{"formula": "Pt2ZnO6", "sg": "P-31m, no. 162", "xc": "HSE06", "max abs(m) in O atomic spheres [Bohr magnetons]": 0.24, "max abs(m) in Pt atomic spheres [Bohr magnetons]": 0.21}
{"formula": "CsBi2F7", "sg": "Cmmm", "case": "at 5 GPa", "xc": "PBEsol", "lowest optical phonon frequency at Γ (imaginary shown as negative) [cm-1]": -103.4, "⟨ε∞⟩": 3.019, "n∞ (orientational average)": 1.738}
{"formula": "GaRbH2", "sg": "Pnma, no. 62", "xc": "r²SCAN with spin–orbit coupling", "spin splitting ΔEVB [meV]": 0.00, "valence-band spin-splitting constant [eV Å]": 0.00, "conduction-band spin splitting [meV]": 0.00, "spin-splitting coefficient αCB [eV Å]": 0.00}
{"formula": "CsNiPO4·6H2O", "sg": "F-43m, no. 216", "xc": "r²SCAN+U", "mean Bader effective charge QB of Cs [e]": 0.92, "mean Bader effective charge QB of Ni [e]": 1.46, "mean Bader effective charge QB of H [e]": 0.65, "mean Bader effective charge QB of P [e]": 3.86, "mean Bader effective charge QB of O [e]": -1.40}
{"formula": "ScAuGeS3", "sg": "Cmcm, no. 63", "xc": "r2SCAN", "distance between the nearest gold and sulfur atoms [angstrom]": 2.33, "distance between the nearest germanium and sulfur atoms [angstrom]": 2.51, "distance between the nearest scandium and sulfur atoms [angstrom]": 2.58}
{"formula": "BiGa2Y5", "sg": "I4/mcm, no. 140", "xc": "r2SCAN", "imaginary dielectric function ε2 (interband only) at 0.5 eV": 38, "imaginary dielectric function ε2 (interband only) at 0.75 eV": 21, "imaginary dielectric function ε2 (interband only) at 1 eV": 22, "imaginary dielectric function ε2 (interband only) at 1.25 eV": 24, "imaginary dielectric function ε2 (interband only) at 1.5 eV": 24, "imaginary dielectric function ε2 (interband only) at 2 eV": 15}
{"formula": "Bi2RuSc6", "sg": "P-62m, no. 189", "xc": "r2SCAN", "electronic density of states N(EF) with SO coupling [per eV per atom]": 0.70}
{"formula": "ZrSe2O6", "sg": "P21/c, no. 14", "case": "at T = 300 K", "xc": "r2SCAN", "percentage ratio of third-order to harmonic forces under classical thermal sampling": 15}
{"formula": "TiNaRbO3", "sg": "C2/c, no. 15", "xc": "r2SCAN", "single-crystal elastic constant C11 [GPa]": 144, "single-crystal elastic constant C12 [GPa]": 31.6, "single-crystal elastic constant C13 [GPa]": 20.7, "single-crystal elastic constant C22 [GPa]": 95.2, "single-crystal elastic constant C23 [GPa]": 40.3, "single-crystal elastic constant C33 [GPa]": 223}
{"formula": "Mg2Sn", "sg": "P-62m", "xc": "r2SCAN", "tensile strain at maximum stress [%]": 40, "c-axis ideal tensile strength σ_ideal [GPa]": 9.00}
{"formula": "SnLa4PS2", "sg": "P2/m, no. 10", "xc": "r²SCAN+rVV10", "imaginary dielectric function ε2 (interband only) at 3 eV": 7.6, "imaginary dielectric function ε2 (interband only) at 5 eV": 6.5}
{"formula": "Ti6Mn5Fe", "sg": "Immm", "xc": "r2SCAN", "mean atomic volume [Å3/atom]": 14}
{"formula": "β-YF3", "xc": "PET-OMat (a learned potential that was trained on PBE), at its own relaxed structure and not DFT's", "mean atomic volume [Å3/atom]": 13, "observed": "volume 11.95 Å³/atom (diffraction)"}
{"formula": "BiMgO3", "sg": "Pnma", "case": "electrons", "xc": "HSE06 with spin–orbit coupling", "Seebeck coefficient α for a doping density of 1e+18/cm³ at 300 K [μV/K]": 7, "Seebeck coefficient α for a doping density of 1e+19/cm³ at 300 K [μV/K]": 6, "Seebeck coefficient α for a doping density of 1e+20/cm³ at 300 K [μV/K]": -7, "Seebeck coefficient α for a doping density of 1e+21/cm³ at 300 K [μV/K]": -38}
{"formula": "Au2IrLa8C", "sg": "P-1, no. 2", "xc": "r2SCAN", "DOS at the Fermi level [per eV per atom]": 0.89}
{"formula": "Pd2MgSi", "sg": "Cmcm, no. 63", "xc": "r2SCAN", "unscreened Drude ħω_p [eV]": 4.95, "lowest unscreened intraband plasma energy over electric-field directions [eV]": 4.35, "position of the lowest plasmon resonance [eV]": 17.13, "plasmonic quality factor −ε1/ε2 at 633 nm": 0.28, "absorptance averaged over the solar spectrum in the opaque limit [%]": 40, "VLT (10 nm film) [%]": 27}
{"formula": "Be2TeS", "sg": "I-42d", "xc": "r2SCAN", "modulus of elasticity in shear [GPa]": 54.3, "Young modulus [GPa]": 131, "Poisson's ratio": 0.21, "density ρ [g/cm3]": 4.06, "bulk modulus under hydrostatic loading [GPa]": 75.0, "universal elastic anisotropy (AU)": 0.35}
{"formula": "ordered Mg0.8Hg0.2S", "sg": "R3m, no. 160", "xc": "r2SCAN", "gravimetric heat capacity at constant volume (298 K) [kJ/(kg K)]": 0.484}
{"formula": "Ir5CoV4", "sg": "P4/mmm, no. 123", "xc": "r2SCAN", "reflectivity (450 nm) [%]": 63, "reflectivity (550 nm) [%]": 61, "reflectivity (633 nm) [%]": 60, "reflectivity (650 nm) [%]": 60}
{"formula": "Al4CoB2O10", "sg": "P21/c, no. 14", "xc": "r²SCAN+U", "net magnetic moment μ [μB per atom]": 0.2}
{"formula": "Al2Fe2Mn2CrW", "sg": "P-4m2, no. 115", "xc": "r2SCAN", "PDOS(EF) of tungsten 5d orbitals per eV per atom of W": 0.46, "PDOS(EF) of chromium 3d orbitals per eV per atom of Cr": 0.97, "PDOS(EF) of manganese 3d orbitals per eV per atom of Mn": 0.77, "PDOS(EF) of iron 3d orbitals per eV per atom of Fe": 1.33, "PDOS(EF) of aluminum 3p orbitals per eV per atom of Al": 0.24}
{"formula": "Sc8N5", "sg": "R-3m, no. 166", "xc": "r2SCAN", "unscreened Drude ħω_p [eV]": 3.04, "lowest unscreened intraband plasma energy over electric-field directions [eV]": 1.14, "position of the lowest plasmon resonance [eV]": 12.68, "plasmonic quality factor −ε1/ε2 at 633 nm": 0.04, "absorptance averaged over the solar spectrum in the opaque limit [%]": 55, "VLT (10 nm film) [%]": 57}
{"formula": "SrZn3Ga", "sg": "I-4m2", "case": "(112) surface", "xc": "r2SCAN", "E_surf [J m⁻²]": 0.8}
{"formula": "AuPd2Pt", "sg": "P4/mmm, no. 123", "case": "(001) plane strained biaxially by +3%", "xc": "PET-OMat-S (machine-learned potential)", "E(ε) − E(0) [meV atom⁻¹]": 7.693, "average in-plane normal stress (+ tensile, − compressive) [GPa]": 2.357}